Benchmark for PuB4 (P4/mbm)

Density
- calculated, DFT-PBE: 9.45 g/cm³
- calculated, DFT-r2SCAN: 9.33 g/cm³
- lab: 9.265 g/cm³ (X-ray density)
- lab: 9.36 g/cm³ (tetragonal, theoretical density)

Volume
- calculated, DFT-PBE: 10.09 Å³/atom
- calculated, DFT-r2SCAN: 10.23 Å³/atom
- lab: 10.12 Å³/atom (diffraction)